{"compound": "TiNb4Te4", "space_group": "I4/m", "method": "r2SCAN", "density [g/cm³]": 7.83, "cohesive energy [eV/atom]": 4.86, "states at Fermi level [per eV per atom]": 0.603}
{"compound": "BiScInN3", "space_group": "I4mm", "method": "r2SCAN", "remark": "doubtful", "volume [Å³ per atom]": 14.1}
{"compound": "AlPBr4Cl4", "space_group": "F-43m", "method": "r²SCAN+D4", "density [g/cm³]": 2.62, "energy above competing phases [meV/atom]": 40}
{"compound": "BaAlSi", "space_group": "P-6m2", "method": "r2SCAN", "share of sunlight that a flat surface absorbs [%]": 61, "plasmonic quality −ε1/ε2 at 532 nm": 0.00, "reflectance at 532 nm [%]": 36, "transmittance of daylight through a film 10 nm thick [%]": 38, "contrast of the reflectance between polarisations at 532 nm [points]": 12}
{"compound": "FeNiP", "space_group": "Pm", "system": "ε_biax = -2% in the (010) plane", "method": "PBE", "remark": "doubtful", "density of states within about 0.2 eV of the Fermi level [states/eV per atom]": 0.393, "spin polarisation near the Fermi level [%]": -50.22, "energy relative to the unstrained cell [meV/atom]": 9.638}
{"compound": "Al3Pt", "space_group": "Pm-3n", "method": "PBEsol", "density [g/cm³]": 7.609, "mean distance to the nearest neighbour [Å]": 2.542, "lattice constant a [Å]": 4.939, "mean distance from the Al site to its 14 nearest neighbours [Å]": 2.870}
{"compound": "NbSe2Br2", "space_group": "C2/m", "method": "vdW-DF-cx", "density [g/cm³]": 5.40, "energy above competing phases [meV/atom]": -14}
{"compound": "In2Al3NP4", "space_group": "Cm", "system": "+2% biaxial strain in the (010) plane, other dimensions held", "method": "GFN1-xTB (tight binding)", "energy relative to the unstrained cell [meV/atom]": 7.904, "mean in-plane stress, positive in tension [GPa]": 2.880}
{"compound": "TiTaRe2", "space_group": "P4mm", "method": "PET-OMat-S (machine-learned potential)", "lowest optical phonon at the zone centre (negative if imaginary) [cm⁻¹]": 115.2}
{"compound": "SrGaSiH", "space_group": "P3m1", "system": "ε_biax = +1.2% in the (0001) plane", "method": "PET-OMat-S (machine-learned potential)", "volume [Å³ per atom]": 19.3, "observed": "unstrained SrGaSiH (P3m1): volume 19.00 Å³/atom (diffraction)"}
{"compound": "Ta2Si (ditantalum silicide)", "space_group": "I4/mcm", "system": "(211) face", "method": "r2SCAN", "work function [eV]": 4.39}
{"compound": "SnS2 (tin(IV) sulfide)", "system": "sheet, bilayer, parallel stacking, S over Sn", "method": "PBE+D3(BJ)", "binding energy of the two layers [J/m²]": 0.282}
{"compound": "Ta3Sb", "space_group": "Pm-3n", "method": "r²SCAN+rVV10", "density [g/cm³]": 15.22, "energy above competing phases [meV/atom]": -19, "cohesive energy [eV/atom]": 7.14, "states at Fermi level [per eV per atom]": 0.29}
{"compound": "FeAu3Al6", "space_group": "P3m1", "method": "r2SCAN", "largest atomic moment [μB]": 1.25, "magnetisation [T]": 0.00, "size of the spin polarisation at Fermi level [%]": 0.0, "lead of parallel spins over the best other order [meV per magnetic atom]": -39}
{"compound": "rhombohedral tungsten disulphide", "method": "rev-vdW-DF2", "lattice constant a [Å]": 3.174, "lattice constant c [Å]": 18.54, "density [g/cm³]": 7.638, "mean distance to the nearest neighbour [Å]": 2.417, "observed": "a = 3.158, c = 18.49 Å (3R), density 7.73 g/cm³ (3R)"}
{"compound": "CsTi2OTe2", "space_group": "P4/mmm", "method": "PBEsol+DMFT at 600 K with a fixed double counting, paramagnetic", "paramagnet's gap by DMFT [eV]": 0.0, "mass enhancement by DMFT": 1.7, "electronic heat capacity coefficient γ by DMFT, per formula unit [mJ/(mol K²)]": 11.6, "largest instantaneous local moment along one axis by DMFT [μB]": 1.59, "paramagnet's largest lasting local moment along one axis by DMFT [μB]": 0.5}
{"compound": "YScNi2Bi2", "space_group": "P-4m2", "method": "LDA", "calculated band gap [eV]": 0.19}
{"compound": "Dy3O4Br", "space_group": "Cmcm", "method": "PBE", "remark": "4f moments left out", "magnetic moment [μB per atom]": 0.00}
{"compound": "Hf2GeSi3", "space_group": "C2", "method": "PBE", "calculated band gap [eV]": 0.00}
{"compound": "SrPtO3", "space_group": "Cmcm", "method": "vdW-DF3-opt2", "density [g/cm³]": 8.79, "energy above competing phases [meV/atom]": -25}
{"compound": "Li3Sn2Cl7", "space_group": "P1", "method": "r²SCAN+rVV10", "calculated band gap [eV]": 3.72}
{"compound": "Nb2Pd", "space_group": "I4/mmm", "method": "r²SCAN, from the optical spectrum", "plasma energy of the free electrons [eV]": 4.96}
{"compound": "WSi2 (tungsten disilicide)", "space_group": "Cmcm", "method": "PBE", "formation energy [eV per atom]": 0.07, "observed": "WSi2 (I4/mmm): formation enthalpy -91.8 kJ/mol"}
{"compound": "K3Cu3As2", "space_group": "R-3m", "method": "r²SCAN+rVV10", "density [g/cm³]": 3.99, "energy above competing phases [meV/atom]": -6, "cohesive energy [eV/atom]": 3.04}
{"compound": "K3Mn2O8", "space_group": "R-3m", "method": "r2SCAN", "remark": "the magnetic order is undecided", "largest atomic moment [μB]": 0.42, "magnetisation [T]": 0.06, "size of the spin polarisation at Fermi level [%]": 100, "lead of parallel spins over the best other order [meV per magnetic atom]": 4}
{"compound": "K3Li", "space_group": "Fm-3m", "method": "SCAN", "calculated band gap [eV]": 0.00}
{"compound": "t-zirconium dioxide", "system": "ε_biax = +3% in the (001) plane", "method": "GW (G₀W₀@PBE)", "calculated band gap [eV]": 4.86, "observed": "unstrained ZrO2 (tetragonal, P42/nmc): band gap 5.8 eV"}
{"compound": "ZrIrZnAl", "space_group": "F-43m", "method": "r²SCANh", "volume [Å³ per atom]": 15.8}
{"compound": "YAlN2", "space_group": "P3m1", "method": "PBEsol", "hole mass (harmonic mean over directions) [m_e]": 1.875, "shear modulus (Hill average) [GPa]": 42.83, "Young's modulus (Hill average) [GPa]": 116.5, "elastic constant C11 [GPa]": 201.1, "elastic constant C12 [GPa]": 92.33}
{"compound": "HfSiC2", "space_group": "P3m1", "system": "-2.4% uniaxial strain along [1-100], other dimensions held", "method": "PBE", "calculated band gap [eV]": 1.06}
{"compound": "calcite-type AlBO3", "space_group": "R-3c", "method": "PBEsol", "hole mass (harmonic mean over directions) [m_e]": 1.253, "shear modulus (Hill average) [GPa]": 143.2, "Young's modulus (Hill average) [GPa]": 352.2, "elastic constant C11 [GPa]": 506.8, "elastic constant C12 [GPa]": 145.4}
{"compound": "Mo2SbP", "space_group": "P-6m2", "system": "same cell size and shape as Mo2AsP", "method": "PBE", "density of states within about 0.2 eV of the Fermi level [states/eV per atom]": 0.515, "mean Fermi velocity [10⁵ m/s]": 5.140}